DFT results

La$_6$MgCo$_2$ [C2/m, #12] by DFT-r2SCAN (remark: metallic, and in good metals electrons carry most of the heat) -> bulk over shear modulus 2.10, longitudinal sound speed 2.80 km/s, transverse sound speed 1.51 km/s, mean sound speed 1.69 km/s, Debye temperature 164 K, minimum lattice thermal conductivity 0.34 W/(m K)
Sc$_5$S$_7$ [C2/m, #12] by DFT-r2SCAN (remark: metallic, and in good metals electrons carry most of the heat) -> bulk over shear modulus 1.90, longitudinal sound speed 6.89 km/s, transverse sound speed 3.83 km/s, mean sound speed 4.27 km/s, Debye temperature 474 K, minimum lattice thermal conductivity 1.1 W/(m K)
Ca3YIn2 [Pmc21] by DFT-r2SCAN (remark: metallic, and in good metals electrons carry most of the heat) -> bulk over shear modulus 1.64, longitudinal sound speed 4.10 km/s, transverse sound speed 2.38 km/s, mean sound speed 2.64 km/s, Debye temperature 251 K, minimum lattice thermal conductivity 0.50 W/(m K)
SrLaGa [Pnma, #62] by DFT-r2SCAN (remark: metallic, and in good metals electrons carry most of the heat) -> bulk over shear modulus 1.92, longitudinal sound speed 3.24 km/s, transverse sound speed 1.80 km/s, mean sound speed 2.00 km/s, Debye temperature 186 K, minimum lattice thermal conductivity 0.37 W/(m K)
C$_{17}$H$_{11}$ClO$_2$ [P2$_1$, #4] by r²SCAN+rVV10 -> bulk over shear modulus 2.45, longitudinal sound speed 3.47 km/s, transverse sound speed 1.79 km/s, mean sound speed 2.00 km/s, Debye temperature 274 K, minimum lattice thermal conductivity 0.83 W/(m K)
Y$_2$Au$_6$Al [P-3m1, #164] by DFT-r2SCAN (remark: metallic, and in good metals electrons carry most of the heat) -> bulk over shear modulus 6.43, longitudinal sound speed 3.27 km/s, transverse sound speed 1.17 km/s, mean sound speed 1.33 km/s, Debye temperature 146 K, minimum lattice thermal conductivity 0.42 W/(m K)
NbFeNi$_2$ [I4/mmm, #139] by DFT-r2SCAN (remark: metallic, and in good metals electrons carry most of the heat) -> bulk over shear modulus 2.27, longitudinal sound speed 5.98 km/s, transverse sound speed 3.15 km/s, mean sound speed 3.53 km/s, Debye temperature 453 K, minimum lattice thermal conductivity 1.3 W/(m K)
Nb$_2$W$_2$Mo$_3$ [C2/m, #12] by DFT-r2SCAN (remark: metallic, and in good metals electrons carry most of the heat) -> bulk over shear modulus 2.29, longitudinal sound speed 5.75 km/s, transverse sound speed 3.02 km/s, mean sound speed 3.38 km/s, Debye temperature 397 K, minimum lattice thermal conductivity 1.0 W/(m K)
Y$_3$Ni$_7$Cu$_2$ [R-3m, #166] by DFT-r2SCAN (remark: metallic, and in good metals electrons carry most of the heat) -> bulk over shear modulus 2.65, longitudinal sound speed 5.19 km/s, transverse sound speed 2.60 km/s, mean sound speed 2.92 km/s, Debye temperature 358 K, minimum lattice thermal conductivity 0.98 W/(m K)
Cs2UO4 [I4/mmm] by DFT-r2SCAN -> bulk over shear modulus 1.93, longitudinal sound speed 3.50 km/s, transverse sound speed 1.94 km/s, mean sound speed 2.16 km/s, Debye temperature 234 K, minimum lattice thermal conductivity 0.54 W/(m K)
AgAsO$_3$ [R-3, #148] by DFT-r2SCAN -> bulk over shear modulus 4.02, longitudinal sound speed 5.15 km/s, transverse sound speed 2.23 km/s, mean sound speed 2.52 km/s, Debye temperature 328 K, minimum lattice thermal conductivity 1.0 W/(m K)
Zr$_3$Ir$_2$PdZnAl$_2$ [Amm2, #38] by DFT-r2SCAN (remark: metallic, and in good metals electrons carry most of the heat) -> bulk over shear modulus 2.77, longitudinal sound speed 5.06 km/s, transverse sound speed 2.50 km/s, mean sound speed 2.80 km/s, Debye temperature 323 K, minimum lattice thermal conductivity 0.84 W/(m K)
BaSrInSbO$_6$ [F-43m, #216] by DFT-r2SCAN -> bulk over shear modulus 1.74, longitudinal sound speed 6.36 km/s, transverse sound speed 3.63 km/s, mean sound speed 4.03 km/s, Debye temperature 499 K, minimum lattice thermal conductivity 1.3 W/(m K)
Nb2Mn3Ge [P63/mmc] by DFT-r2SCAN (remark: metallic, and in good metals electrons carry most of the heat) -> bulk over shear modulus 1.26, longitudinal sound speed 5.75 km/s, transverse sound speed 3.57 km/s, mean sound speed 3.93 km/s, Debye temperature 478 K, minimum lattice thermal conductivity 1.2 W/(m K)
NiSbS (nickel antimony sulfide) [Pmn2$_1$, #31] by DFT-r2SCAN (remark: metallic, and in good metals electrons carry most of the heat) -> bulk over shear modulus 2.01, longitudinal sound speed 4.90 km/s, transverse sound speed 2.68 km/s, mean sound speed 2.99 km/s, Debye temperature 339 K, minimum lattice thermal conductivity 0.83 W/(m K) [expt.: NiSbS (P213): Debye temperature 310 K (calorimetric, low-temperature heat capacity)]
FeCoPd$_2$P$_2$ [P-4m2, #115] by DFT-r2SCAN (remark: metallic, and in good metals electrons carry most of the heat) -> bulk over shear modulus 2.97, longitudinal sound speed 5.69 km/s, transverse sound speed 2.74 km/s, mean sound speed 3.08 km/s, Debye temperature 395 K, minimum lattice thermal conductivity 1.2 W/(m K)